DFT results

At the r2SCAN+U level, RuCoAsO₆ (P3̄1c, no. 163) shows a density of states effective mass for electrons of 4.7 m₀, an effective density of states in the conduction band at room temperature of 2.5e+20 cm^-3, an energy difference from the first conduction band to the next with the same spin of 0.00 eV, a hole effective mass mh* of 3.8 m₀, a density-of-states mass md* for holes of 5.1 m₀ and an effective valence band density of states (300 K) of 2.9e+20 cm^-3.
According to r2SCAN, Zr₄YO₉ (P1, no. 1) has a NN Zr–O separation of 2.04 Å and a NN Y–O separation of 2.23 Å.
According to r2SCAN+D3(BJ), neutral Hᵢ in AlGa₆BAs₈ (Pm, no. 6) (32 atoms/cell) (remark: doubtful) has a total spin moment ms of the cell of 0.333 Bohr magnetons and a largest on-site spin moment of 0.093 Bohr magnetons.
At the HSE06 level, Hf on Zr's site in monoclinic ZrO2 (P21/c) shows a net spin moment at charge 0 of 0 Bohr magnetons.
At the r2SCAN + spin-orbit coupling level, C₁₀H₉N₃O₂S (P1̄, no. 2) shows a spin-orbit-induced spin splitting in the valence band of 0.00 meV, a valence-band linear Rashba/Dresselhaus spin-splitting coefficient of 0.00 eV Å, a conduction-band spin splitting of 0.00 meV and a SOC-induced spin-splitting parameter α (conduction band) of 0.00 eV Å.
According to r2SCAN+rVV10 with HSE06 band edges, the cubic TiN (100)/orthorhombic Li₂PdO₂ (001) contact (remark: this method failed a lab check: a barrier's change between two metals on one substrate) has a Schottky barrier height for electrons of 0.833 eV and a Schottky barrier height for holes of 2.41 eV.
At the r2SCAN level, NiCoGe (P6₃/mmc, no. 194) shows a volume of 11.6 Å³/atom.
At the r2SCAN+U level, CoTeO₃ (Pnma, no. 62) (remark: without LO-TO splitting) shows a highest phonon wavenumber at q = 0 (without LO–TO splitting) of 701 1/cm.
According to r2SCAN, CoScB₄ (Pbam, no. 55) has a mass density of 4.76 g/cm3, a decomposition energy ΔEd (compound minus competing phases) of -39 meV per atom, a cohesive energy of 6.24 eV per atom and a N(EF) of 0.31 per eV per atom.
According to PET-MAD-S 1.6 (machine-learned potential), the (100) face of Ga₂Mo₂Hf (P4/mbm, no. 127) (t_film = 10.3 Å) has a surface energy of 2.77 J m⁻².
At the HSE06 level, high-pressure spodumene (AlLiSi₂O₆) shows a calculated smallest direct band-gap energy Eg,dir of 7.59 eV and a calculated band-gap energy (incl. SOC) of 7.55 eV.
According to TASK, YNi2B2C (I4/mmm) (-2.4% biaxial strain in the (100) plane) has a DOS within ~0.2 eV of EF of 0.401 states/eV per atom.
At the HSE06 level, CdBe₂Se₃ (Cc, no. 9) shows an E_form of -0.83 eV per atom.
According to r2SCAN+rVV10, CdGaCl5 (C2/c) has an average volume of cadmium atoms by Bader partitioning of 16.3 Å^3, an average volume of gallium atoms by Bader partitioning of 11.0 Å^3 and an average volume of chlorine atoms by Bader partitioning of 32.3 Å^3.
At the GW (G0W0@r2SCAN) level, cristobalite SiO₂ (P4₁2₁2, no. 92) shows a calculated VBM–CBM gap of 9.60 eV. In the lab, SiO2 (phase not stated) shows a band gap of 9.0 eV (300 K).
According to r2SCAN, Ni₃Ta₂S₈ (Pbam, no. 55) (calculated at 600 K) has a median MFP of heat-carrying phonons of 48 nm, a median group velocity vg of the heat carriers of 2.4 km s⁻¹ and a median lifetime of heat-carrying phonons of 16 ps.
At the r2SCAN level, Ca₉Ge₃N₂ (P3̄m1, no. 164) shows a volume magnetization μ0M of 0.033 T and a spin polarisation at the Fermi level of 4 %.
According to r2SCAN, hexagonal La₂O₂S (-3% uniaxial strain parallel to [11̄00]) has a volume of 19.6 Å³/atom. Experiment gives unstrained La2O2S (P-3m1) a volume of 19.70 Å³/atom (diffraction).
At the HSE06+D3 level, In2Te3 (R-3m) shows a volume of 28.8 Å³/atom. In experiments on In2Te3 (F-43m), the volume is 35.18 Å³/atom (diffraction).
At the r2SCAN+rVV10 level, Au₂O₂F₆ (P3̄1m, no. 162) (remark: the magnetic order is undecided) shows a max. atomic moment of 0.88 Bohr magnetons, a volume magnetization μ0M of 0.11 T and an energy by which FM order is favored over the best competing order of -164 meV per magnetic atom.
At the r2SCAN, quasi-harmonic to first order level, NaMgScWO6 (P21) shows a thermal expansion coefficient along the c axis at room temperature calculated with r2SCAN of 13.4 ppm/K.
At the r2SCAN+rVV10 level, a film of Zn (0001) on LaScO₃ (100) shows an interface distance d_int of 2.31 Å.
According to r2SCAN, GaPbCsF₆ (P312, no. 149) has a Cs 5p PDOS per atom integrated over occupied states of 6.0, an occupied Cs 5p band center relative to the valence band maximum of -5.35 eV, a Pb 6s PDOS per atom integrated over occupied states of 1.9, an occupied Pb 6s band center relative to the valence band maximum of -4.27 eV, a Pb 6p PDOS per atom integrated over occupied states of 0.6 and an occupied Pb 6p band center relative to the valence band maximum of -3.04 eV.
According to r2SCAN, Ni₁₄CrGe (P4/mmm, no. 123) has a density of states at the Fermi level of 1.06 per eV per atom.
According to r2SCAN, CaNb2O4 (Pbcm) has a bulk modulus divided by modulus of rigidity of 1.90, a speed of longitudinal sound waves of 7.20 km s⁻¹, a sound velocity vT (shear mode) of 4.01 km s⁻¹, an average sound velocity of 4.46 km s⁻¹, a T_Debye of 571 K and a theoretical minimum κL of 1.6 W/(m·K).
At the r2SCAN level, Si impurity on the Ga site at the interface between TiN(111) and GaN(101̄0) (3.03×10¹⁴ cm⁻²) (remark: another sort of site lies lower; a lone dopant may differ; an idealized interface; this method failed its lab check on Si and Ge) shows an n-type Schottky barrier height of 0.40 eV and a SBH for holes of 1.95 eV.
According to r2SCAN, Ga₃NiY₂ (Pmm2, no. 25) has an imaginary part of the dielectric constant due to interband transitions at 3 eV of 10 and an imaginary part of the dielectric constant due to interband transitions at 5 eV of 11.
At the r2SCAN+U level, MnIn2F6 (P-1) shows an average self-force constant of Mn of 156 N/m, an average self-force constant of In of 195 N/m and an average self-force constant of F of 89 N/m.
At the r2SCAN+rVV10 shifted to the HSE06 gap level, Cs₂OHAt (P2₁/m, no. 11) shows a nb(589 nm) of 1.79, a n(589 nm) at 37° from the a axis of 1.79 and a principal refractive index at 589 nm (axis inclined 18° to c) of 1.80.
According to r2SCAN+rVV10, CrSBr (Pmmn, no. 59) has an area-normalized exfoliation energy of 15.2 meV Å⁻², a layer exfoliation energy (ΔE_exf) of 42 meV per atom, an ionisation energy of the monolayer of 6.55 eV and a monolayer electron affinity χ of 5.43 eV.
According to AM05, AlIn₄P₃Sb₂ (I4̄m2, no. 119) has a volume of 28.4 Å³/atom.
At the r2SCAN+rVV10 level, the (010) face of CdAg₂GeS₄ (Pc, no. 7) shows an E_vac − E_VBM of 5.98 eV.